Within r²SCAN, Ca5Si3 (space group I4/mcm) is found to have an isobaric heat capacity at 300 K of 192.0 J/(mol K), a gravimetric heat capacity (T = 300 K) of 0.673 J/(g K) and an electronic part of the specific heat of 1.6 J/(mol K). pyrochlore iridate Ir2O7Y2 was studied in r²SCAN, where its isobaric heat capacity at 300 K equals 216 J/(mol K), its gravimetric heat capacity (T = 300 K) equals 0.319 J/(g K) and its electronic part of the specific heat equals 2 J/(mol K). Within r²SCAN, Heusler Co2MnSi is found to have an isobaric heat capacity at 300 K of 89.2 J/(mol K), a gravimetric heat capacity (T = 300 K) of 0.444 J/(g K) and an electronic part of the specific heat of 0.8 J/(mol K). Experiment gives NV (Fm-3m) a heat capacity of 38 J/(mol K) (298.16 K, low-temperature calorimetry). rock-salt NV (space group Fm-3m, #225) was studied in r²SCAN, where its isobaric heat capacity at 300 K equals 39.6 J/(mol K), its gravimetric heat capacity (T = 300 K) equals 0.611 J/(g K) and its electronic part of the specific heat equals 1.0 J/(mol K). Within r²SCAN, Al3Mn2 (space group P4132, #213) is found to have an isobaric heat capacity at 300 K of 116.0 J/(mol K), a gravimetric heat capacity (T = 300 K) of 0.607 J/(g K) and an electronic part of the specific heat of 1.5 J/(mol K). Within r²SCAN, CoRu (space group Pmma) is found to have an isobaric heat capacity at 300 K of 48.8 J/(mol K), a gravimetric heat capacity (T = 300 K) of 0.305 J/(g K) and an electronic part of the specific heat of 1.4 J/(mol K). rock-salt SSc was studied in r²SCAN, where its isobaric heat capacity at 300 K equals 46.8 J/(mol K), its gravimetric heat capacity (T = 300 K) equals 0.608 J/(g K) and its electronic part of the specific heat equals 0.8 J/(mol K). stannite Cu2HgSe4Sn (space group I-42m, #121) was studied in r²SCAN, where its isobaric heat capacity at 300 K equals 194.4 J/(mol K) and its gravimetric heat capacity (T = 300 K) equals 0.255 J/(g K). Within r²SCAN, Ti5Ge3O (space group P63/mcm) is found to have an isobaric heat capacity at 300 K of 207.0 J/(mol K), a gravimetric heat capacity (T = 300 K) of 0.437 J/(g K) and an electronic part of the specific heat of 3.6 J/(mol K). B4Nb3 (space group Immm, #71) was studied in r²SCAN, where its isobaric heat capacity at 300 K equals 124.6 J/(mol K), its gravimetric heat capacity (T = 300 K) equals 0.387 J/(g K) and its electronic part of the specific heat equals 1.4 J/(mol K). When Ni (Fm-3m) is measured, the heat capacity is 26.4 J/(mol K) (fcc, 273 to 373 K). Ni was studied in r²SCAN, where its isobaric heat capacity at 300 K equals 24.2 J/(mol K), its gravimetric heat capacity (T = 300 K) equals 0.412 J/(g K) and its electronic part of the specific heat equals 0.9 J/(mol K). Within r²SCAN, CaIrO6Sr3 (space group R-3c, #167) is found to have an isobaric heat capacity at 300 K of 239 J/(mol K), a gravimetric heat capacity (T = 300 K) of 0.405 J/(g K) and an electronic part of the specific heat of 3 J/(mol K).